Q: What does PET-OMAD-S+D3(BJ) (machine-learned potential) give for Hg3Zn2Te5 (space group I-4m2)?
A: The cell volume per atom is 31 A^3/atom.

Q: What does r2SCAN give for rhombohedral La3MnCo8 (space group R3m, no. 160)?
A: The cell volume per atom is 16 A^3/atom.

Task: estimate the r2SCAN result for trigonal Li2Ca6Sc4O11 (space group P-3m1, no. 164).
Answer: cell volume per atom 13 A^3/atom

Q: What does r2SCAN give for monoclinic CsNaBe2F6 (space group C2/c, no. 15)?
A: The cell volume per atom is 14 A^3/atom.

Task: estimate the PET-OMat-S (machine-learned potential) result for CsCl-type VRu (pressure: 16 GPa).
Answer: cell volume per atom 13 A^3/atom
Experimentally, VRu (Pm-3m) at ambient pressure has a volume of 13.50 Å³/atom (diffraction).

Task: estimate the r2SCAN+rVV10 result for Mg4Te3Se (space group P-4m2).
Answer: cell volume per atom 31 A^3/atom

Task: estimate the r2SCAN+U+rVV10 result for triclinic NaCu2RuCl8 (space group P-1, no. 2).
Answer: cell volume per atom 22 A^3/atom

Q: What does LDA give for rhombohedral InAlO3 (space group R3m, no. 160)?
A: The cell volume per atom is 11 A^3/atom.

Q: What does sX-LDA give for tetragonal In4As2PSb (space group I-4, no. 82)?
A: The cell volume per atom is 28 A^3/atom.

Task: estimate the rev-vdW-DF2 result for monoclinic SiICl2 (space group P2_1/c, no. 14).
Answer: cell volume per atom 34 A^3/atom

Task: estimate the rSCAN result for MgAl2B6 (space group P6/mmm).
Answer: cell volume per atom 9 A^3/atom

Task: estimate the r2SCAN+rVV10 result for triclinic C14H16N2O2S (space group P-1, no. 2).
Answer: cell volume per atom 9 A^3/atom

Task: estimate the HSE06 result for monoclinic Zr4Ta2SiC4 (space group C2/m, no. 12) (pressure: 8 GPa).
Answer: cell volume per atom 14 A^3/atom

Q: What does PET-OMat-S (machine-learned potential) give for tetragonal MoInZn2 (space group P4/mmm, no. 123)?
A: The cell volume per atom is 18 A^3/atom.

Q: What does r2SCAN give for monoclinic Cs2Cu2HfS4 (space group C2/m, no. 12)?
A: The cell volume per atom is 23 A^3/atom.

Q: What does r2SCAN+rVV10 give for cubic TiPdNiIn (space group F-43m, no. 216)?
A: The cell volume per atom is 15 A^3/atom.

Task: estimate the r2SCAN result for orthorhombic Sc5Fe2In4 (space group Pbam, no. 55).
Answer: cell volume per atom 20 A^3/atom

Task: estimate the r2SCAN+D3(BJ) result for C22H14N2O2S (space group C2/c) (-0.8% biaxial strain in the (100) plane).
Answer: cell volume per atom 10 A^3/atom
In experiments on unstrained C22H14N2O2S (C2/c), the volume is 10.67 Å³/atom (293 K, diffraction).

Task: estimate the PBEsol result for orthorhombic barium peroxide (BaO2) (space group Cmcm, no. 63) ([010] axis strained uniaxially by -1.2%).
Answer: cell volume per atom 20 A^3/atom
Experiment gives unstrained BaO2 (I4/mmm) a volume of 16.52 Å³/atom (diffraction).

Q: What does PET-OMat-S (machine-learned potential) give for rhombohedral V2GaC (space group R3m, no. 160)?
A: The cell volume per atom is 12 A^3/atom.

Task: estimate the r2SCAN result for monoclinic Hf4FeCuP2 (space group Pm, no. 6).
Answer: cell volume per atom 16 A^3/atom

Task: estimate the r2SCAN+rVV10 result for NH3SO3 (space group Pbca).
Answer: cell volume per atom 9 A^3/atom

Task: estimate the LDA result for tetragonal Na2HgTe2 (space group I4/mmm, no. 139).
Answer: cell volume per atom 34 A^3/atom

Task: estimate the r2SCAN+rVV10 result for tetragonal Cs3KAu2Br2 (space group P4/mmm, no. 123).
Answer: cell volume per atom 36 A^3/atom